Rh<sub>4</sub>CsGeSiAs (space group Pmmm); PBEsol; calculated band gap: 0.0 eV
Cu<sub>2</sub>YLaO<sub>4</sub> (space group P-3m1); HSE06; calculated band gap: 3.9 eV
Sb<sub>3</sub>Al<sub>5</sub>PAs<sub>7</sub> (space group R3m); TASK; calculated band gap: 0.0 eV
Pd<sub>4</sub>NiCoFe<sub>2</sub>P<sub>4</sub> (space group I-42m); r2SCAN; calculated band gap: 0.0 eV
NiCoBaAs<sub>2</sub> (space group I-4m2), at the lattice parameters of BaCoNiP<sub>2</sub>; PBEsol; calculated band gap: 0.0 eV
Ag<sub>2</sub>ZnS<sub>4</sub>C<sub>4</sub>N<sub>4</sub> (space group C2/c); HSE06; calculated band gap: 4.3 eV
SnPd<sub>2</sub>Lu<sub>2</sub>Li<sub>2</sub>Si (space group R3m), at the lattice parameters of Li<sub>2</sub>Lu<sub>2</sub>Pd<sub>2</sub>SiGe; HSE06; calculated band gap: 0.7 eV
Cd<sub>2</sub>SeS (space group P-4m2); GW (G0W0@r²SCAN); calculated band gap: 2.0 eV
Cs2LaGdS4 (space group P-3m1); r²SCAN+rVV10; calculated band gap: 2.6 eV
Rb2PtF6 (space group P-3m1); r2SCAN; calculated band gap: 3.2 eV
TlFeAs<sub>2</sub>O<sub>8</sub> (space group I-4m2); HSE06; calculated band gap: 3.4 eV
C<sub>8</sub>H<sub>7</sub>IO<sub>2</sub>Ru (space group P-1); r²SCAN+rVV10; calculated band gap: 2.6 eV
Lu<sub>4</sub>Ba<sub>3</sub>O<sub>9</sub> (space group R3), [1-100] axis strained uniaxially by -0.75%; HSE06; calculated band gap: 5.0 eV; vs expt.: unstrained Lu4Ba3O9 (R3): band gap = 5.64 eV (powder, diffuse reflectance)
Mo<sub>2</sub>WS<sub>6</sub> (space group P-6m2); HSE06; calculated band gap: 1.4 eV
ZnAu<sub>2</sub>CdBa (space group F222); HISS; calculated band gap: 0.0 eV
beta-SeO2 (space group Pmc21), +0.8% biaxial strain in the (001) plane; LDA; calculated band gap: 3.4 eV
Pb<sub>5</sub>S<sub>3</sub>Se<sub>2</sub> (space group R-3m); HSE06; calculated band gap: 0.8 eV
calcium scandium germanate garnet; HSE06; calculated band gap: 5.5 eV
ZnHfN2 (space group P3m1), +4.5% uniaxial strain along [0001]; PBEsol; calculated band gap: 2.0 eV
Rb<sub>2</sub>GeCl<sub>2</sub>F<sub>4</sub> (space group C2/m); HSE06; calculated band gap: 6.2 eV
Be<sub>15</sub>CdSe<sub>8</sub>S<sub>8</sub> (space group Fmm2); r²SCANh; calculated band gap: 3.4 eV
NaGdRhH6 (space group F-43m); r2SCAN; calculated band gap: 0.0 eV
SnMnCu<sub>2</sub>SSe<sub>3</sub> (space group Cm); PBEsol+DMFT; calculated band gap: 0.4 eV
CuTb₂KSe₄ (space group Cmcm); HSE06 (remark: 4f levels left out); calculated band gap: 1.7 eV